DFT results

When RuAgCu2 (space group P3m1) is calculated with DFT-PBE, the formation energy is 0.28 eV per atom.
When Ga2AlBN4 (space group P-42m) is calculated with PET-OMat-S+D3(BJ) (machine-learned potential), the formation energy is -0.83 eV per atom.
When TaNbB2 (space group P-6m2) is calculated with DFT-PBE (remark: doubtful: it includes the strain energy of another functional's geometry), the formation energy is -0.11 eV per atom.
When Tb2Pd2In (space group Immm) is calculated with DFT-r2SCAN, the formation energy is -0.89 eV per atom.
When KVMoCl6 (space group P1) is calculated with r2SCAN+U+rVV10, the formation energy is -1.57 eV per atom.
In experiments on TaC (NaCl type, Fm-3m), the formation enthalpy is -34.2 kcal/mol (298 K). When WC-type tantalum monocarbide is calculated with PET-OMAD-S (machine-learned potential), the formation energy is -0.25 eV per atom.
When BrF5 (space group I4) is calculated with DFT-r2SCAN, the formation energy is -0.98 eV per atom.
In the lab, MoO3 (orthorhombic MoO3 type, Pnma) shows a formation enthalpy of -180.3 kcal/mol (298 K). We ran r2SCAN+D4 on molybdic oxide (MoO3) (space group P21/c) and found that its formation energy is -2.10 eV per atom.
We ran DFT-PBE on SmRhIn2 (space group Cmcm) and found that its formation energy is -0.60 eV per atom.
When Cu4Mn7O16 (space group C2/m) is calculated with DFT-HSE06, the formation energy is -1.38 eV per atom.
We ran DFT-r2SCAN on LiTaWO6 (space group P312) and found that its formation energy is -2.55 eV per atom.
In experiments on LiH2OCl (Cmcm), the formation enthalpy is -712.5 kJ/mol, or -1.477 eV/atom (powder, 298.15 K, National Bureau of Standards evaluation of thermochemical measurements). We ran PBE+D3 on LiH2OCl (space group Cmcm) and found that its formation energy is -1.44 eV per atom.
We ran DFT-PBEsol on ZrRuNiSi2 (space group I-4m2) and found that its formation energy is -0.84 eV per atom.
As measured, NaN3 (R-3m) has a formation enthalpy of 5.186 kcal/mol, or 0.05622 eV/atom. When NaN3 (space group R-3m) (started as R3m) is calculated with rSCAN (remark: doubtful: it includes the strain energy of another functional's geometry), the formation energy is -0.13 eV per atom.
We ran MACE-MPA-0+D3(BJ) (machine-learned potential) on MgCdZnSe3 (space group P3m1) and found that its formation energy is -0.82 eV per atom.
When Sr3Ga2ON2 (space group I4/mmm) is calculated with DFT-r2SCAN, the formation energy is -1.28 eV per atom.